{"compound": "YAg₃Ga", "space_group": "Pmmn", "method": "r2SCAN", "reflectivity (450 nm) [%]": 55, "reflectivity (550 nm) [%]": 50, "reflectivity (633 nm) [%]": 49, "reflectivity (650 nm) [%]": 51}
{"compound": "Sr₆Se₂TeS₃", "space_group": "Cm", "method": "r2SCAN", "calculated electronic band gap [eV]": 2.38}
{"compound": "LaNiC2", "space_group": "Cc", "method": "r2SCAN", "worst-axis resistivity scaling figure of merit ρ0 × λ [×10⁻¹⁶ Ω m²]": 32.6}
{"compound": "WMo₂S₆", "space_group": "P-6m2", "method": "r2SCAN+rVV10 shifted to the HSE06 gap", "ordinary refractive index at 589 nm": 4.68, "RI at 589 nm (along c)": 3.00}
{"compound": "PmPuO₄", "space_group": "R-3m", "method": "r2SCAN", "remark": "4f levels left out", "convex hull distance ΔE_hull [meV/atom]": 0.0, "ρ [g/cm³]": 9.49, "total mag. moment w/o 4f contribution [μB per formula unit]": 3}
{"compound": "BaLaAu10", "space_group": "Pmmm", "method": "r2SCAN", "reflectivity (450 nm) [%]": 43, "reflectivity (550 nm) [%]": 51, "reflectivity (633 nm) [%]": 63, "reflectivity (650 nm) [%]": 63}
{"compound": "B2 TiPd", "space_group": "Pm-3m", "system": "under 5 GPa", "method": "r2SCAN", "cell volume per atom [Å3/atom]": 15.3, "measured": "TiPd (Pm-3m) at ambient pressure: volume 16.08 Å³/atom (diffraction)"}
{"compound": "LaPt₄Ag", "space_group": "F-43m", "method": "PBEsol", "average DOS within approximately ±0.2 eV of the Fermi level [states/eV per atom]": 0.712, "GH [GPa]": 70.67, "Hill-averaged Young's modulus [GPa]": 187.6, "C11 [GPa]": 255.7, "C12 [GPa]": 143.7, "C44 [GPa]": 82.54}